Computed values

compound, symmetry, case, experiment, method, remark, result
Sn2Pb2S2TeSe, Pm, -, -, rVV10, -, lowest Γ-point phonon frequency excluding acoustic modes (imaginary reported as negative) 21.75 1/cm
CdZnSe2, P-4m2, Se on Zn's site, -, r²SCAN+rVV10 with HSE06 band edges, further charges may be stable, number of unpaired spins in charge state +2 0.00; number of unpaired spins in charge state +1 1; number of unpaired spins in charge state 0 0.00; number of unpaired spins in charge state -2 0.00
Y₂GeTaN₅, Cmc2₁, -, -, r2SCAN meta-GGA, -, principal component of the electric field gradient at the germanium site 8.51 ×10²¹ V/m²; EFG asymmetry (Ge) 0.02; absolute value of the nuclear quadrupole coupling constant of germanium 40.3 MHz; max. NQR freq. (Ge) 6.72 MHz; principal component of the electric field gradient at the tantalum site -8.85 ×10²¹ V/m²; EFG asymmetry (Ta) 0.92
Fr₂ZrTe₃O₁₂, R3̄m, -, -, r2SCAN meta-GGA, -, closest Te–O contact distance 1.87 angstrom; closest Zr–O contact distance 2.08 angstrom; closest Fr–O contact distance 3.21 angstrom
CsK₂WF₆, P2₁/c, -, -, r²SCAN+U shifted to the HSE06 gap, -, computed blueshift of the absorption onset from the bandgap 2.62 eV; energy at which direct absorption first reaches 10 per micrometre 7.85 eV; direct contribution to the absorption coefficient at 589 nm 0.00 per μm; photovoltaic efficiency limit of a 0.5 μm film from direct optical transitions 0.4 %
Sc₁₁Nb₃O₂₄, P1, Sc self-interstitial (Scᵢ), -, r²SCAN with HSE06 band edges, further charges may be stable, number of unpaired spins in charge state +3 0.00; number of unpaired spins in charge state +2 1; number of unpaired spins in charge state +1 2
Pm-3m SrTl(100) on P63mc AlN(10-10), -, -, -, r²SCAN+rVV10 with HSE06 band edges, this method failed a lab check: a barrier's change between two metals on one substrate, electron injection barrier 2.95 eV; hole injection barrier 2.70 eV
ZnTiO₃, Cmc2₁, +3% uniaxial strain along [010], -, optB86b-vdW, -, atomic volume 11 Å³/atom
NiRuP6, C2/m, -, -, r2SCAN meta-GGA, -, ε1 at 633 nm 20; dielectric loss factor ε″ at 633 nm wavelength 15
SbTeSe, C2/m, -, -, r²SCAN+SOC, "The undoped crystal's own electrons and holes change the coefficient by 10 μV/K or more up to 10¹⁹ per cm³ at 300 K, up to 10²⁰ at 600 K and up to 10²⁰ at 900 K, and the second set's often at heavier doping and lower temperature too. Those values, of which some even have their sign reversed, hang on the overlap, and on giving electrons and holes the same relaxation time. r2SCAN can close a real gap. HSE06 gives these bands a gap of 0.21 eV", intrinsic thermopower along the third most conductive direction at room temperature 114 μV K⁻¹; intrinsic thermopower along the third most conductive direction at 600 K 182 μV K⁻¹; intrinsic thermopower along the third most conductive direction at 900 K 147 μV K⁻¹
LiTaO₃, R3m, -, -, r2SCAN meta-GGA, -, average electron effective mass 1.00 m_0
NiPuCl6, C2/m, -, -, r²SCAN+U+rVV10, -, computed lowest direct bandgap 1.16 eV; computed energy gap including spin-orbit interaction 1.11 eV
ScZr₅C₆, C2/m, -, -, r2SCAN meta-GGA, -, atomic volume 13 Å³/atom
Gd₄BC₂Br₃, P2₁/m, -, -, r2SCAN meta-GGA, -, PDOS(EF) of gadolinium 5d orbitals per eV per atom of Gd 0.35; PDOS(EF) of gadolinium 4f orbitals per eV per atom of Gd 0.010; PDOS(EF) of boron 2p orbitals per eV per atom of B 0.10; PDOS(EF) of carbon 2p orbitals per eV per atom of C 0.051; PDOS(EF) of bromine 4p orbitals per eV per atom of Br 0.022
SrMgSi₂P₄, I4̄, -, -, r2SCAN meta-GGA, signs depend on the cell's orientation, piezoelectric stress coefficient e14 0.30 C m⁻²; piezoelectric stress coefficient e15 0.05 C m⁻²; piezoelectric stress coefficient e31 0.24 C m⁻²; piezoelectric stress coefficient e36 1.20 C m⁻²
CdV₂O₆, C2/m, -, -, r2SCAN meta-GGA, -, conduction-band density-of-states effective mass 8.1 m_0; NC (300 K) 5.8e+20 cm^-3; ΔE to next CB 0.08 eV; effective mass (holes) 4.3 m_0; density of states effective mass of holes 12 m_0; 300 K effective density of valence-band states NV 1.1e+21 cm^-3
AgCu2Sc3Se6, P2/m, -, -, Boltzmann equation in r²SCAN, -, "relative coherence contribution to the lattice thermal conductivity at room temperature (BTE, r2SCAN) 36.00 %; κph anisotropy ratio (max/min, 300 K, r2SCAN-BTE) 2.38; worst-direction phonon thermal conductivity kph at room temperature (Boltzmann transport, r2SCAN) 0.47 W/m-K; mean relative phonon linewidth at room temperature (BTE, r2SCAN) 6.40 %; BTE-calculated mean phonon thermal conductivity κph at room temperature using the r²SCAN functional 0.83 W/m-K"
CdZnGeSe₄, I4̄, -, -, r2SCAN meta-GGA, -, atomic volume 26 Å³/atom
Cd3ZnSe4, P-43m, In on Cd's site, -, r²SCAN+rVV10 with HSE06 band edges, -, donor level (0/1+) above Ev 1.68 eV; donor ionization energy (0/1+) 0.02 eV
CuMgP₂O₇, C2, -, -, r2SCAN meta-GGA, -, magnetization M 0.0 μ_B/atom
Ta₃AlC₂ MAX phase, -, -, -, r2SCAN meta-GGA, -, plasma frequency along the a axis 1.8 eV; plasma energy along the c axis 1.5 eV
Sr2Pd2Ag, P4/mbm, -, -, PET-OMAD-S (machine-learned potential), -, elastic Debye temperature θD 191.6 K
HgThV2O8, I-4m2, -, -, r2SCAN meta-GGA, -, energy above the ground-state hull 0.0 meV/atom; crystal binding energy relative to isolated atoms 5.82 eV per atom; volumetric mass density 6.44 g cm⁻³; spin-orbit-corrected formation energy per atom -2.607 eV per atom
θ-CuAl2, I4/mcm, -, "Debye temperature = 402 K (single crystal, from elastic constants, pulse-echo-overlap elastic constants at 4.2 K)", r2SCAN meta-GGA, -, "frequency of the highest phonon mode 333 1/cm; mean vibrational frequency 211 1/cm; θD (from mean phonon frequency) 405 K; largest frequency gap in the phonon band structure 0 1/cm; phonon zero-point energy EZP 39.2 meV/atom; constant-volume specific heat (Cv, 298 K) 0.580 J g⁻¹ K⁻¹"